Computed values

Within r²SCAN, Ta2Au2Ge (I4/mmm) is found to have a cell volume per atom of 18.5 Å3/atom.
Sn2SSe (P-4m2) was studied in PBEsol, where its cell volume per atom equals 27.4 Å3/atom.
Experimentally, AgHgSI (Pmma) has a volume of 29.06 Å³/atom (diffraction). Within r2SCAN+rVV10, AgHgSI (Pmma) is found to have a cell volume per atom of 28.7 Å3/atom.
Within r²SCAN, TaB6 (P63/mmc, hexagonal) is found to have a cell volume per atom of 7.9 Å3/atom.
Co2Ni4N (Cmmm) was studied in r²SCAN, where its cell volume per atom equals 10.4 Å3/atom.
Within MACE-MPA-0+D3(BJ) (machine-learned potential), ScInS2 (R-3m) (-1.5% biaxial strain in the (0001) plane) is found to have a cell volume per atom of 21.3 Å3/atom.
Experiment gives Fe3Ge (P63/mmc) a volume of 12.21 Å³/atom (diffraction). Within r²SCAN, D03 Fe3Ge is found to have a cell volume per atom of 11.9 Å3/atom.
Within r²SCAN, InAgScCa (F-43m, cubic) is found to have a cell volume per atom of 23.6 Å3/atom.
When CdBaO2 (Pnma) is measured, the volume is 16.86 Å³/atom (diffraction). CdBaO2 (P3121, trigonal) was studied in PBEsol, where its cell volume per atom equals 19.2 Å3/atom.
Ca4SbBr5 (C2/m, monoclinic) (ε_[010] = +3%, uniaxial) was studied in HSE06, where its cell volume per atom equals 34.7 Å3/atom.
AuInSe2 (P-1) was studied in r2SCAN+rVV10, where its cell volume per atom equals 26.8 Å3/atom.
Within HSE06, half-Heusler PtYbSb is found to have a cell volume per atom of 24.2 Å3/atom.
Sn6Mn6Sc (P6/mmm, hexagonal) was studied in r²SCAN, where its cell volume per atom equals 18.8 Å3/atom.
Within r²SCAN, Al16Ir11Re3 (Cmmm, orthorhombic) is found to have a cell volume per atom of 13.6 Å3/atom.
As measured, BaO2 (I4/mmm) has a volume of 16.52 Å³/atom (diffraction). Within PBEsol, BaO2 (Cmcm) is found to have a cell volume per atom of 19.8 Å3/atom.
In experiments on unstrained TaSe2 (P63/mmc), the volume is 21.58 Å³/atom (diffraction). Within r2SCAN+D3(BJ), 1T-TaSe2 (ε_[11-20] = -1.6%, uniaxial) is found to have a cell volume per atom of 21.8 Å3/atom.